r²SCAN run on WMnAl (I4mm, #107) finished: atomic volume = 13.4 Å3/atom
mBEEF run on CaCu₄Sn (F4̄3m, #216) finished: atomic volume = 15.6 Å3/atom
SevenNet-l3i5 (machine-learned potential) run on V₆AgSe₈ (R3̄, #148) finished: atomic volume = 19.8 Å3/atom
r²SCAN run on Na₂MnF₆ (P3̄1m, #162), ISPIN = 1 finished: atomic volume = 12.1 Å3/atom
r²SCAN run on Y5Pd4In (P4/mmm) finished: atomic volume = 22.4 Å3/atom
r²SCAN run on La₂Co₅Zn₁₂ (R3̄m, #166) finished: atomic volume = 15.3 Å3/atom
r²SCAN+rVV10 run on Tl₂CdSnSe₄ (I4̄2m, #121) finished: atomic volume = 27.9 Å3/atom
r²SCAN run on Ti₂ZnN MAX phase finished: atomic volume = 13.0 Å3/atom
GGA-PBEsol run on Mg2Hg2STe3 (R3m) finished: atomic volume = 31.4 Å3/atom
r²SCAN run on K₂MgSnS₄ (I4̄2m, #121) finished: atomic volume = 25.1 Å3/atom
r²SCAN run on Ca₄PbTe₅ (I4/mmm, #139) finished: atomic volume = 33.1 Å3/atom
r²SCAN run on Pt2Sn3 (P21/m) finished: atomic volume = 22.9 Å3/atom [measured: Pt2Sn3 (P63/mmc): volume = 21.08 Å³/atom (diffraction)]